crystal  symmetry  case  method  remark  energy of formation [eV/atom]  experiment
NaTlCeS₃  P2₁/m  -  r2SCAN+rVV10  -  -1.49  -
MgNi  P4/nmm  -  r2SCAN  -  0.02  -
Sc₃Cu  Pm3̄m  -  PBEsol  -  0.04  -
Cu₂As  P4/nmm  -  r2SCAN  -  0.00  -
CdZn₆Te₇  R3m  -  PET-MAD-S 1.6+D3(BJ) (machine-learned potential)  -  -0.55  -
LaMnTiSn₂  I4̄m2  -  r2SCAN  doubtful  -0.50  -
Co₂AlB₂  Cmmm  -  r2SCAN  -  -0.26  -
tetragonal WB  -  -  LDA  -  -0.42  formation enthalpy = -17 kcal/mol (298 K)
Pb3CdS4  P-43m  -  r2SCAN  -  -0.49  -
AuTaNbSb₃  I2₁2₁2₁  -  PET-OMat-S (machine-learned potential)  -  -0.09  -
Sc₂Fe₆Ge₃  P6̄2m  -  r2SCAN  -  -0.24  -
CoPdB2  Pmc21  -  SevenNet-l3i5 (machine-learned potential)  -  -0.15  -
Bi₂O₃  P4/nmm  -  r2SCAN+D4  -  -1.22  Bi2O3 (P21/c): formation enthalpy = -573.9 kJ/mol
Tb5Au2Bi  I4/mcm  -  r2SCAN  -  -0.82  -
ordered Cu₃Ta₀.₅Nb₀.₅Te₄  P4̄m2  -  r2SCAN  -  -0.34  -
ordered In₀.₂₅Al₀.₇₅P₀.₅Sb₀.₅  Cmm2  -  r2SCAN  -  -0.38  -
MnCo₄Ni₄  I4/mmm  -  HSE06  doubtful  -0.19  -
Pd3Au4Bi  I4/mmm  -  r2SCAN  -  -0.08  -
Be₃WN₄  Pmn2₁  -  HSE06  -  -0.85  -
TaW₃Mo₄  Pmmm  -  MS0  -  -0.09  -
delafossite CuGaO₂  -  -  r2SCAN  -  -1.51  -
InGa₂Sb₃  I4̄m2  -  optB88-vdW  doubtful: it includes the strain energy of another functional's geometry  -0.12  -
ordered Sn₀.₇₅Ge₀.₂₅Te  R3m  -  r2SCAN+rVV10  -  -0.21  -
Ta₂AgF₁₂  P1̄  nanosheet, 1L  r2SCAN+D3(BJ)  -  -2.99  -
MgHfPt₄Ga₂  Amm2  -  optPBE-vdW  doubtful: it includes the strain energy of another functional's geometry  -0.82  -
TiNiSi4  R-3m  -  r2SCAN+rVV10  -  -0.36  -
Cs₃InSb₂  Ibam  -  r2SCAN+rVV10  -  -0.61  -
Pd2Sn2SeS5  Cm  -  LDA  doubtful: it includes the strain energy of another functional's geometry  -0.39  -
Cu₂Fe₂WS₅  P1̄  -  r2SCAN+rVV10  -  -0.53  -
Zr2Ru3PdSi3  Amm2  -  PET-OMAD-S (machine-learned potential)  -  -0.82  -
Co₂FeAl  P4/mmm  -  r2SCAN  -  -0.38  Co2FeAl (alloy, Pm-3m): formation enthalpy = -90 kJ/mol, or -0.2332 eV/atom (298 K, high-temperature direct synthesis calorimetry)
Pd₈Zn₂Al  C2/m  -  r2SCAN  -  -0.47  -